DFT (r2SCAN) predicts that Cs2CaVF6 (Fm-3m) has a formation energy of -3.41 eV/atom.
the Bethe-Salpeter equation (on r2SCAN's bands) gives Al2 Li3 O12 P3 (P1) (gap: HSE06) a binding energy of the lowest singlet exciton by the Bethe-Salpeter equation of 1.163 eV and a height of the lowest singlet exciton above the lowest triplet of 162.3 meV.
PET-MAD-S 1.6 (machine-learned potential) predicts that BaSrHf2O6 (Fm-3m) (+1% biaxial strain in the (111) plane, other dimensions held) has an energy relative to the unstrained cell of 3.410 meV/atom and a mean in-plane stress, positive in tension of 3.745 GPa.
r2SCAN+U gives Cl4 Li2 Mn1 (Imma) a largest atomic moment of 4.49 μB, a magnetisation of 0.40 T and a lead of parallel spins over the best other order of 0.0 meV per magnetic atom.
PET-OMAD-S (machine-learned potential) predicts that NaCl-type tin arsenide (remark: without LO-TO splitting) has a highest zone-center phonon frequency of 95 cm-1.
In experiments on Pt1 Si1 (Pnma), the volume is 14.79 Å³/atom (diffraction). DFT (PBEsol) gives Pt1 Si1 (Pmma) a volume of 14.3 Å³/atom.
DFT (PBE) gives LaNbO4 (P-4m2) a formation energy of -2.83 eV/atom.
hybrid DFT (HSE06) gives B-tantala a net magnetic moment of 0.00 μB/atom.
r2SCAN+rVV10 gives Ag1 S1 Sb1 Se1 (P1̄) a net magnetic moment of 0.00 μB/atom.
DFT (PBEsol) predicts that CsO3Cl (R3m) has a mean electron effective mass of 1.45 m_e.
DFT (LDA) gives berndtite (tin(IV) sulfide) (P3̄m1) (-1.5% biaxial strain in the (0001) plane, other dimensions held) a hole mass (harmonic mean over directions) of 0.622 m_e, an energy relative to the unstrained cell of 5.620 meV/atom and a mean in-plane stress, positive in tension of -2.895 GPa.
r2SCAN+rVV10 predicts that Mg5 Po3 Te2 (Cmc2₁) has a volume of 35.1 Å³/atom.
Experiment gives Cd1 Cl2 S1 Sn1 (orthorhombic) a band gap of 2.87 eV. r2SCAN+rVV10 predicts that Cd1 Cl2 S1 Sn1 (Cmcm) has a calculated band gap of 2.83 eV.
PBE+D3(BJ) predicts that a sheet of ZrPtSe2Te2 (Pm) (1 layer) has a cleavage energy of 0.58 J/m2.
RPBE predicts that Cu1 Ir1 (P6̄m2) has a density of states within about 0.2 eV of the Fermi level of 1.237 states/eV per atom, a mean Fermi velocity of 2.949 10⁵ m/s, a Drude plasma energy (mean over directions) of 5.939 eV, a Drude plasma energy (in the basal plane) of 6.772 eV, a Drude plasma energy (along c) of 3.755 eV and a resistivity times mean free path, ρλ (mean over directions) of 6.940 10⁻¹⁶ Ω m².
r2SCAN+D4 gives Ga1 I7 Te1 (Cm) a density of 4.24 g/cm³ and an energy above competing phases of 34 meV/atom.